DFT results

compound  symmetry  functional  remark  logarithmic volume derivative of the magnetic moment  bulk modulus −V(∂P/∂V) [GPa]  measured
V4Cr3Ni  Pmmm  DFT-r2SCAN  -  3.61  146  -
Sc2ZrZn3  P4/mmm  DFT-r2SCAN  -  0.78  91.3  -
VFe9Al2  P4/mmm  DFT-r2SCAN  -  0.83  161  -
Nb2Co21B6  Fm-3m, no. 225  DFT-r2SCAN  -  1.49  243  -
Bi2FeO6  P321, no. 150  r²SCAN+U  -  -0.04  144  -
Zr2CrPd9  P4/mmm, no. 123  DFT-r2SCAN  -  0.55  174  -
Y2FeNi3Ge4  P-4m2  DFT-r2SCAN  -  0.87  126  -
Ba4AlSi3  Pmm2, no. 25  DFT-r2SCAN  -  -1.07  30.7  -
Sc5Cu  C2/m, no. 12  DFT-r2SCAN  -  0.90  60.7  -
CrMn2AlB4  Pmmm  DFT-r2SCAN  -  2.22  146  -
TaMnRuAl  F-43m, no. 216  DFT-r2SCAN  -  3.88  215  -
Ti6GeTe2  P-62m, no. 189  DFT-r2SCAN  -  1.86  118  -
Ag3FeO4  I-42m  r²SCAN+U  -  0.40  102  -
CaScSn  P4/nmm, no. 129  DFT-r2SCAN  -  0.17  46.5  -
SmCoSi  P4/nmm, no. 129  DFT-r2SCAN  4f moments left out  1.35  77.8  -
YHf2Co3  P4/mmm, no. 123  DFT-r2SCAN  -  1.49  125  -
GaV2Te4  C2/m  r²SCAN+rVV10  -  0.25  45.2  -
Ni3FeS4  P-43m, no. 215  DFT-r2SCAN  -  2.01  53.1  -
Sc6Mg5In  Cmmm, no. 65  DFT-r2SCAN  -  1.66  55.1  -
CaMnCoAs2  Cm, no. 8  DFT-r2SCAN  -  0.55  55.4  -
C15 GdFe2  Fd-3m, no. 227  DFT-r2SCAN  -  0.38  101  bulk modulus = 104 GPa (powder, energy-dispersive XRD in diamond anvil cell)
LaRhPdP2  P4/nmm, no. 129  DFT-r2SCAN  -  2.45  142  -
Y2Fe2Ge2C  C2/m  DFT-r2SCAN  -  1.56  103  -